Simulation summary

first-order quasi-harmonic phonons in HSE06 (with r2SCAN's k-mesh correction) predicts that CaLaMgTaO6 in P21 has an orientationally averaged CLTE at T = 300 K calculated with HSE06 of 9.1 10⁻⁶/K, an average linear CTE (300–1000 K, HSE06) of 10.4 10⁻⁶/K, an average Grüneisen parameter at 300 K (HSE06) of 1.51, a thermal pressure coefficient γ_V at 300 K calculated with HSE06 of 3.99 MPa/K, a HSE06 bulk modulus (Reuss average) at 300 K of 143.9 GPa and a specific heat at constant pressure at 300 K calculated with HSE06 of 200 J/(mol K).

first-order quasi-harmonic phonons in HSE06 (with r2SCAN's k-mesh correction) predicts that AlSi₂ON₃ in #11 has an orientationally averaged CLTE at T = 300 K calculated with HSE06 of 1.1 10⁻⁶/K, an average linear CTE (300–1000 K, HSE06) of 2.7 10⁻⁶/K, an average Grüneisen parameter at 300 K (HSE06) of 0.34, a thermal pressure coefficient γ_V at 300 K calculated with HSE06 of 0.73 MPa/K, a HSE06 bulk modulus (Reuss average) at 300 K of 214.4 GPa and a specific heat at constant pressure at 300 K calculated with HSE06 of 98.0 J/(mol K). Experiment gives AlSi2ON3 (β-sialon, P63/m) a linear thermal expansion coefficient of 3 10⁻⁶/K (ceramic).

first-order quasi-harmonic phonons in HSE06 (with r2SCAN's k-mesh correction) predicts that BiZn₆IO₁₂ in #148 has an orientationally averaged CLTE at T = 300 K calculated with HSE06 of 7.7 10⁻⁶/K, an average linear CTE (300–1000 K, HSE06) of 9.0 10⁻⁶/K, an average Grüneisen parameter at 300 K (HSE06) of 1.07, a thermal pressure coefficient γ_V at 300 K calculated with HSE06 of 2.93 MPa/K, a HSE06 bulk modulus (Reuss average) at 300 K of 125.8 GPa and a specific heat at constant pressure at 300 K calculated with HSE06 of 394 J/(mol K).

first-order quasi-harmonic phonons in HSE06 (with r2SCAN's k-mesh correction) predicts that MAX-phase Ti₂GeC has an orientationally averaged CLTE at T = 300 K calculated with HSE06 of 7.7 10⁻⁶/K, an average linear CTE (300–1000 K, HSE06) of 8.88 10⁻⁶/K, an average Grüneisen parameter at 300 K (HSE06) of 1.57, a thermal pressure coefficient γ_V at 300 K calculated with HSE06 of 3.94 MPa/K, a HSE06 bulk modulus (Reuss average) at 300 K of 167.1 GPa and a specific heat at constant pressure at 300 K calculated with HSE06 of 80.4 J/(mol K). In experiments on it, the linear thermal expansion coefficient is 8.6 10⁻⁶/K (211 MAX phase, along c, high-temperature diffraction) and the bulk modulus is 211 GPa (MAX phase).

first-order quasi-harmonic phonons in HSE06 (with r2SCAN's k-mesh correction) predicts that fluorite-type CoSi₂ in #225 has an orientationally averaged CLTE at T = 300 K calculated with HSE06 of 8.0 10⁻⁶/K, an average linear CTE (300–1000 K, HSE06) of 9.1 10⁻⁶/K, an average Grüneisen parameter at 300 K (HSE06) of 1.67, a thermal pressure coefficient γ_V at 300 K calculated with HSE06 of 4.73 MPa/K, a HSE06 bulk modulus (Reuss average) at 300 K of 194.5 GPa and a specific heat at constant pressure at 300 K calculated with HSE06 of 64.5 J/(mol K). When CoSi2 (Fm-3m) is measured, the linear thermal expansion coefficient is 10.14 10⁻⁶/K and the heat capacity is 65.47 J/(mol K) (298.15 K). When CoSi2 (Fm-3m) is measured, the bulk modulus is 158 GPa (298 K, 660 A film on Si(100), from fitted C11 and C12, Brillouin scattering).

first-order quasi-harmonic phonons in HSE06 (with r2SCAN's k-mesh correction) predicts that CaMgTe2 in R-3m has an orientationally averaged CLTE at T = 300 K calculated with HSE06 of 18.3 10⁻⁶/K, an average Grüneisen parameter at 300 K (HSE06) of 1.76, a thermal pressure coefficient γ_V at 300 K calculated with HSE06 of 2.40 MPa/K, a HSE06 bulk modulus (Reuss average) at 300 K of 41.9 GPa, a specific heat at constant pressure at 300 K calculated with HSE06 of 99.2 J/(mol K) and a vibrationally corrected HSE06 volume V at T = 300 K of 29.67 A^3/atom.

first-order quasi-harmonic phonons in HSE06 (with r2SCAN's k-mesh correction) predicts that chalcopyrite CuInTe₂ has an orientationally averaged CLTE at T = 300 K calculated with HSE06 of 10.5 10⁻⁶/K, an average linear CTE (300–1000 K, HSE06) of 10.9 10⁻⁶/K, an average Grüneisen parameter at 300 K (HSE06) of 1.09, a thermal pressure coefficient γ_V at 300 K calculated with HSE06 of 1.43 MPa/K, a HSE06 bulk modulus (Reuss average) at 300 K of 44.1 GPa and a specific heat at constant pressure at 300 K calculated with HSE06 of 98.0 J/(mol K). When CuInTe2 (I-42d) is measured, the linear thermal expansion coefficient is 7.1 10⁻⁶/K and the bulk modulus is 45.4 GPa.

first-order quasi-harmonic phonons in HSE06 (with r2SCAN's k-mesh correction) gives BeB₂O₄ in #148 an orientationally averaged CLTE at T = 300 K calculated with HSE06 of 2.6 10⁻⁶/K, an average linear CTE (300–1000 K, HSE06) of 5.2 10⁻⁶/K, an average Grüneisen parameter at 300 K (HSE06) of 0.78, a thermal pressure coefficient γ_V at 300 K calculated with HSE06 of 2.05 MPa/K, a HSE06 bulk modulus (Reuss average) at 300 K of 260.0 GPa and a specific heat at constant pressure at 300 K calculated with HSE06 of 79.1 J/(mol K).

first-order quasi-harmonic phonons in HSE06 (with r2SCAN's k-mesh correction) gives Mg₄V₆N₁₂Te in #217 an orientationally averaged CLTE at T = 300 K calculated with HSE06 of 3.2 10⁻⁶/K, an average linear CTE (300–1000 K, HSE06) of 4.7 10⁻⁶/K, an average Grüneisen parameter at 300 K (HSE06) of 0.52, a thermal pressure coefficient γ_V at 300 K calculated with HSE06 of 0.99 MPa/K, a HSE06 bulk modulus (Reuss average) at 300 K of 100.9 GPa and a specific heat at constant pressure at 300 K calculated with HSE06 of 409 J/(mol K).

first-order quasi-harmonic phonons in HSE06 (with r2SCAN's k-mesh correction) gives Y2Sc4Si6O21 in C2/m an orientationally averaged CLTE at T = 300 K calculated with HSE06 of 2.8 10⁻⁶/K, an average linear CTE (300–1000 K, HSE06) of 4.1 10⁻⁶/K, an average Grüneisen parameter at 300 K (HSE06) of 0.58, a thermal pressure coefficient γ_V at 300 K calculated with HSE06 of 1.33 MPa/K, a HSE06 bulk modulus (Reuss average) at 300 K of 159.2 GPa and a specific heat at constant pressure at 300 K calculated with HSE06 of 554 J/(mol K).

first-order quasi-harmonic phonons in HSE06 (with r2SCAN's k-mesh correction) predicts that Mg3ZnSe4 in P-43m has an orientationally averaged CLTE at T = 300 K calculated with HSE06 of 6.5 10⁻⁶/K, an average linear CTE (300–1000 K, HSE06) of 7.2 10⁻⁶/K, an average Grüneisen parameter at 300 K (HSE06) of 0.66, a thermal pressure coefficient γ_V at 300 K calculated with HSE06 of 0.99 MPa/K, a HSE06 bulk modulus (Reuss average) at 300 K of 50.5 GPa and a specific heat at constant pressure at 300 K calculated with HSE06 of 185.6 J/(mol K).

first-order quasi-harmonic phonons in HSE06 (with r2SCAN's k-mesh correction) predicts that Y₆WO₁₂ in #148 has an orientationally averaged CLTE at T = 300 K calculated with HSE06 of 8.8 10⁻⁶/K, an average linear CTE (300–1000 K, HSE06) of 10.0 10⁻⁶/K, an average Grüneisen parameter at 300 K (HSE06) of 1.66, a thermal pressure coefficient γ_V at 300 K calculated with HSE06 of 4.01 MPa/K, a HSE06 bulk modulus (Reuss average) at 300 K of 148.6 GPa and a specific heat at constant pressure at 300 K calculated with HSE06 of 380 J/(mol K).

first-order quasi-harmonic phonons in HSE06 (with r2SCAN's k-mesh correction) predicts that AgIn₂PSe₂ in #119 has an orientationally averaged CLTE at T = 300 K calculated with HSE06 of 5.8 10⁻⁶/K, an average linear CTE (300–1000 K, HSE06) of 6.3 10⁻⁶/K, an average Grüneisen parameter at 300 K (HSE06) of 0.66, a thermal pressure coefficient γ_V at 300 K calculated with HSE06 of 0.94 MPa/K, a HSE06 bulk modulus (Reuss average) at 300 K of 52.8 GPa and a specific heat at constant pressure at 300 K calculated with HSE06 of 141.6 J/(mol K).

first-order quasi-harmonic phonons in HSE06 (with r2SCAN's k-mesh correction) gives TiTa₃B₈ in #191 an orientationally averaged CLTE at T = 300 K calculated with HSE06 of 5.9 10⁻⁶/K, an average linear CTE (300–1000 K, HSE06) of 7.55 10⁻⁶/K, an average Grüneisen parameter at 300 K (HSE06) of 1.78, a thermal pressure coefficient γ_V at 300 K calculated with HSE06 of 5.29 MPa/K, a HSE06 bulk modulus (Reuss average) at 300 K of 297.4 GPa and a specific heat at constant pressure at 300 K calculated with HSE06 of 194 J/(mol K).

first-order quasi-harmonic phonons in HSE06 (with r2SCAN's k-mesh correction) predicts that HgBeTe₂ in #122 has an orientationally averaged CLTE at T = 300 K calculated with HSE06 of 9.3 10⁻⁶/K, an average linear CTE (300–1000 K, HSE06) of 10.2 10⁻⁶/K, an average Grüneisen parameter at 300 K (HSE06) of 1.01, a thermal pressure coefficient γ_V at 300 K calculated with HSE06 of 1.36 MPa/K, a HSE06 bulk modulus (Reuss average) at 300 K of 47.8 GPa and a specific heat at constant pressure at 300 K calculated with HSE06 of 92.0 J/(mol K).

first-order quasi-harmonic phonons in HSE06 (with r2SCAN's k-mesh correction) gives ScPdZn in Cmcm an orientationally averaged CLTE at T = 300 K calculated with HSE06 of 12.1 10⁻⁶/K, an average linear CTE (300–1000 K, HSE06) of 12.7 10⁻⁶/K, an average Grüneisen parameter at 300 K (HSE06) of 1.67, a thermal pressure coefficient γ_V at 300 K calculated with HSE06 of 3.85 MPa/K, a HSE06 bulk modulus (Reuss average) at 300 K of 102.5 GPa and a specific heat at constant pressure at 300 K calculated with HSE06 of 73.8 J/(mol K).

first-order quasi-harmonic phonons in HSE06 (with r2SCAN's k-mesh correction) predicts that LaNi2P2 in I4/mmm has an orientationally averaged CLTE at T = 300 K calculated with HSE06 of 13.7 10⁻⁶/K, an average linear CTE (300–1000 K, HSE06) of 14.5 10⁻⁶/K, an average Grüneisen parameter at 300 K (HSE06) of 2.229, a thermal pressure coefficient γ_V at 300 K calculated with HSE06 of 5.64 MPa/K, a HSE06 bulk modulus (Reuss average) at 300 K of 131.7 GPa and a specific heat at constant pressure at 300 K calculated with HSE06 of 119.0 J/(mol K).

first-order quasi-harmonic phonons in HSE06 (with r2SCAN's k-mesh correction) predicts that MgZrO₃ in #148 has an orientationally averaged CLTE at T = 300 K calculated with HSE06 of 8.7 10⁻⁶/K, an average linear CTE (300–1000 K, HSE06) of 10.27 10⁻⁶/K, an average Grüneisen parameter at 300 K (HSE06) of 1.42, a thermal pressure coefficient γ_V at 300 K calculated with HSE06 of 3.88 MPa/K, a HSE06 bulk modulus (Reuss average) at 300 K of 146.6 GPa and a specific heat at constant pressure at 300 K calculated with HSE06 of 96.5 J/(mol K).

first-order quasi-harmonic phonons in HSE06 (with r2SCAN's k-mesh correction) gives rock salt HfC in #225 an orientationally averaged CLTE at T = 300 K calculated with HSE06 of 5.5 10⁻⁶/K, an average linear CTE (300–1000 K, HSE06) of 6.5 10⁻⁶/K, an average Grüneisen parameter at 300 K (HSE06) of 1.61, a thermal pressure coefficient γ_V at 300 K calculated with HSE06 of 4.02 MPa/K, a HSE06 bulk modulus (Reuss average) at 300 K of 240.4 GPa and a specific heat at constant pressure at 300 K calculated with HSE06 of 38.0 J/(mol K). Experimentally, it has a linear thermal expansion coefficient of 6.6 10⁻⁶/K (B1 (NaCl), MC_x), a bulk modulus of 241 GPa (298 K) and a heat capacity of 37.28 J/(mol K) (295.35 K, zone-refined).

first-order quasi-harmonic phonons in HSE06 (with r2SCAN's k-mesh correction) gives margarosanite (Ca₂PbSi₃O₉) an orientationally averaged CLTE at T = 300 K calculated with HSE06 of 8.4 10⁻⁶/K, an average linear CTE (300–1000 K, HSE06) of 9.5 10⁻⁶/K, an average Grüneisen parameter at 300 K (HSE06) of 0.71, a thermal pressure coefficient γ_V at 300 K calculated with HSE06 of 1.51 MPa/K, a HSE06 bulk modulus (Reuss average) at 300 K of 57.7 GPa and a specific heat at constant pressure at 300 K calculated with HSE06 of 260 J/(mol K).

first-order quasi-harmonic phonons in HSE06 (with r2SCAN's k-mesh correction) predicts that FeSi-type CoSi has an orientationally averaged CLTE at T = 300 K calculated with HSE06 of 8.59 10⁻⁶/K, an average linear CTE (300–1000 K, HSE06) of 9.6 10⁻⁶/K, an average Grüneisen parameter at 300 K (HSE06) of 1.89, a thermal pressure coefficient γ_V at 300 K calculated with HSE06 of 6.35 MPa/K, a HSE06 bulk modulus (Reuss average) at 300 K of 241.4 GPa and a specific heat at constant pressure at 300 K calculated with HSE06 of 42.8 J/(mol K). When CoSi (P213) is measured, the linear thermal expansion coefficient is 10.6 10⁻⁶/K (300 to 1073 K), the bulk modulus is 207 GPa and the heat capacity is 10.6 cal/(mol K) (293 K).

first-order quasi-harmonic phonons in HSE06 (with r2SCAN's k-mesh correction) gives Cr3Si-type Mo₃Os an orientationally averaged CLTE at T = 300 K calculated with HSE06 of 6.8 10⁻⁶/K, an average linear CTE (300–1000 K, HSE06) of 7.2 10⁻⁶/K, an average Grüneisen parameter at 300 K (HSE06) of 2.47, a thermal pressure coefficient γ_V at 300 K calculated with HSE06 of 6.55 MPa/K, a HSE06 bulk modulus (Reuss average) at 300 K of 314.4 GPa and a specific heat at constant pressure at 300 K calculated with HSE06 of 98.0 J/(mol K).

first-order quasi-harmonic phonons in HSE06 (with r2SCAN's k-mesh correction) predicts that ScRh(BO₃)₂ in #148 has an orientationally averaged CLTE at T = 300 K calculated with HSE06 of 4.3 10⁻⁶/K, an average linear CTE (300–1000 K, HSE06) of 5.7 10⁻⁶/K, an average Grüneisen parameter at 300 K (HSE06) of 0.92, a thermal pressure coefficient γ_V at 300 K calculated with HSE06 of 2.41 MPa/K, a HSE06 bulk modulus (Reuss average) at 300 K of 187.3 GPa and a specific heat at constant pressure at 300 K calculated with HSE06 of 151 J/(mol K).

first-order quasi-harmonic phonons in HSE06 (with r2SCAN's k-mesh correction) gives MgAl₁₀GeN₁₂ in #111 an orientationally averaged CLTE at T = 300 K calculated with HSE06 of 3.3 10⁻⁶/K, an average linear CTE (300–1000 K, HSE06) of 5.1 10⁻⁶/K, an average Grüneisen parameter at 300 K (HSE06) of 0.82, a thermal pressure coefficient γ_V at 300 K calculated with HSE06 of 1.96 MPa/K, a HSE06 bulk modulus (Reuss average) at 300 K of 199.8 GPa and a specific heat at constant pressure at 300 K calculated with HSE06 of 367 J/(mol K).

first-order quasi-harmonic phonons in HSE06 (with r2SCAN's k-mesh correction) predicts that Lu₂O₂(O₂) in #12 has an orientationally averaged CLTE at T = 300 K calculated with HSE06 of 7.5 10⁻⁶/K, an average linear CTE (300–1000 K, HSE06) of 8.7 10⁻⁶/K, an average Grüneisen parameter at 300 K (HSE06) of 1.38, a thermal pressure coefficient γ_V at 300 K calculated with HSE06 of 3.67 MPa/K, a HSE06 bulk modulus (Reuss average) at 300 K of 161.4 GPa and a specific heat at constant pressure at 300 K calculated with HSE06 of 118.8 J/(mol K).

first-order quasi-harmonic phonons in HSE06 (with r2SCAN's k-mesh correction) gives La₂RuRh₄B₄ in #69 an orientationally averaged CLTE at T = 300 K calculated with HSE06 of 7.1 10⁻⁶/K, an average linear CTE (300–1000 K, HSE06) of 8.0 10⁻⁶/K, an average Grüneisen parameter at 300 K (HSE06) of 1.67, a thermal pressure coefficient γ_V at 300 K calculated with HSE06 of 4.09 MPa/K, a HSE06 bulk modulus (Reuss average) at 300 K of 189.1 GPa and a specific heat at constant pressure at 300 K calculated with HSE06 of 231 J/(mol K).

first-order quasi-harmonic phonons in HSE06 (with r2SCAN's k-mesh correction) predicts that tetragonal SrMoO₄ has an orientationally averaged CLTE at T = 300 K calculated with HSE06 of 14.2 10⁻⁶/K, an average Grüneisen parameter at 300 K (HSE06) of 1.31, a thermal pressure coefficient γ_V at 300 K calculated with HSE06 of 2.78 MPa/K, a HSE06 bulk modulus (Reuss average) at 300 K of 62.9 GPa, a specific heat at constant pressure at 300 K calculated with HSE06 of 115.8 J/(mol K) and a vibrationally corrected HSE06 volume V at T = 300 K of 14.98 A^3/atom. As measured, SrMoO4 (I41/a) has a linear thermal expansion coefficient of 11.5 10⁻⁶/K (powder, 298 to 1273 K, high-temperature X-ray diffraction), a Grüneisen parameter of 1.034 (Hill average from single-crystal elastic constants, ultrasonic pulse), a bulk modulus of 73 GPa (from elastic constants compiled in Landolt-Börnstein), a heat capacity of 27.982 cal/(mol K) (298 K) and a volume of 14.55 Å³/atom (diffraction).

first-order quasi-harmonic phonons in HSE06 (with r2SCAN's k-mesh correction) gives rock-salt CaO in Fm-3m an orientationally averaged CLTE at T = 300 K calculated with HSE06 of 12.0 10⁻⁶/K, an average linear CTE (300–1000 K, HSE06) of 13.4 10⁻⁶/K, an average Grüneisen parameter at 300 K (HSE06) of 1.60, a thermal pressure coefficient γ_V at 300 K calculated with HSE06 of 4.01 MPa/K, a HSE06 bulk modulus (Reuss average) at 300 K of 108.6 GPa and a specific heat at constant pressure at 300 K calculated with HSE06 of 42.8 J/(mol K). As measured, CaO (Fm-3m) has a linear thermal expansion coefficient of 13.5 10⁻⁶/K (273 to 973 K), a Grüneisen parameter of 1.35 (300 K), a bulk modulus of 110 GPa (rocksalt (B1), approximate value) and a heat capacity of 43.16 J/(mol K) (298 K).

first-order quasi-harmonic phonons in HSE06 (with r2SCAN's k-mesh correction) gives MgCd₂ZnSe₄ in #82 an orientationally averaged CLTE at T = 300 K calculated with HSE06 of 6.5 10⁻⁶/K, an average linear CTE (300–1000 K, HSE06) of 7.0 10⁻⁶/K, an average Grüneisen parameter at 300 K (HSE06) of 0.69, a thermal pressure coefficient γ_V at 300 K calculated with HSE06 of 1.01 MPa/K, a HSE06 bulk modulus (Reuss average) at 300 K of 51.2 GPa and a specific heat at constant pressure at 300 K calculated with HSE06 of 190.4 J/(mol K).

first-order quasi-harmonic phonons in HSE06 (with r2SCAN's k-mesh correction) gives Be₆SiO₈ in #111 an orientationally averaged CLTE at T = 300 K calculated with HSE06 of 4.5 10⁻⁶/K, an average linear CTE (300–1000 K, HSE06) of 7.5 10⁻⁶/K, an average Grüneisen parameter at 300 K (HSE06) of 0.88, a thermal pressure coefficient γ_V at 300 K calculated with HSE06 of 2.53 MPa/K, a HSE06 bulk modulus (Reuss average) at 300 K of 186.8 GPa and a specific heat at constant pressure at 300 K calculated with HSE06 of 198 J/(mol K).

first-order quasi-harmonic phonons in HSE06 (with r2SCAN's k-mesh correction) gives rock-salt BaO in Fm-3m an orientationally averaged CLTE at T = 300 K calculated with HSE06 of 17.3 10⁻⁶/K, an average linear CTE (300–1000 K, HSE06) of 17.8 10⁻⁶/K, an average Grüneisen parameter at 300 K (HSE06) of 2.09, a thermal pressure coefficient γ_V at 300 K calculated with HSE06 of 3.84 MPa/K, a HSE06 bulk modulus (Reuss average) at 300 K of 70.6 GPa and a specific heat at constant pressure at 300 K calculated with HSE06 of 48.6 J/(mol K). As measured, it has a linear thermal expansion coefficient of 17.8 10⁻⁶/K (B1, 293 to 1148 K), a Grüneisen parameter of 1.56, a bulk modulus of 72 GPa (powder) and a heat capacity of 47.78 J/(mol K).

first-order quasi-harmonic phonons in HSE06 (with r2SCAN's k-mesh correction) predicts that Mg₄CdS₅ in #87 has an orientationally averaged CLTE at T = 300 K calculated with HSE06 of 16.5 10⁻⁶/K, an average linear CTE (300–1000 K, HSE06) of 17.5 10⁻⁶/K, an average Grüneisen parameter at 300 K (HSE06) of 1.86, a thermal pressure coefficient γ_V at 300 K calculated with HSE06 of 3.87 MPa/K, a HSE06 bulk modulus (Reuss average) at 300 K of 75.5 GPa and a specific heat at constant pressure at 300 K calculated with HSE06 of 235 J/(mol K).